K2ScTlI6 in No. 146
functional: PET-OMAD-S (machine-learned potential)
volume: 43 Å³/atom

M'-type yttrium orthotantalate
functional: DFT-PBE
volume: 13 Å³/atom
measured: volume = 12.25 Å³/atom (diffraction)

L12 Pd3Sn in No. 221, (110) in-plane biaxial strain of +3%
functional: MACE-MPA-0 (machine-learned potential)
volume: 17 Å³/atom
measured: unstrained Pd3Sn (Pm-3m): volume = 15.71 Å³/atom (diffraction)

GaAlN2 in No. 26
functional: DFT-PBEsol
volume: 11 Å³/atom

IrPd2Ge4 in No. 2, under uniaxial strain of -1% in the [001] direction
functional: DFT-PBEsol
remark: doubtful: it relaxed to a cell whose proportions differ from the given one's by over 8%
volume: 16 Å³/atom

half-Heusler ScAgC
functional: DFT-r2SCAN
volume: 14 Å³/atom

chalcopyrite TlCuS2
functional: DFT-r2SCAN
volume: 22 Å³/atom
measured: volume = 21.87 Å³/atom (diffraction)

Ag3P11 in No. 8
functional: TM
volume: 20 Å³/atom
measured: volume = 20.31 Å³/atom (diffraction)

CaYCd2 in Fm-3m
functional: r2SCAN+SOC
volume: 27 Å³/atom

barium zinc oxide (BaZnO2) in No. 63, (010) in-plane biaxial strain of +2%
functional: rigid-ion Morse (force field)
volume: 16 Å³/atom
measured: unstrained BaZnO2 (P3121): volume = 17.00 Å³/atom (diffraction)

SnIrTe in P21
functional: DFT-r2SCAN
volume: 23 Å³/atom

AlGa3P2As2 in No. 156, 4 GPa
functional: DFT-r2SCAN
volume: 21 Å³/atom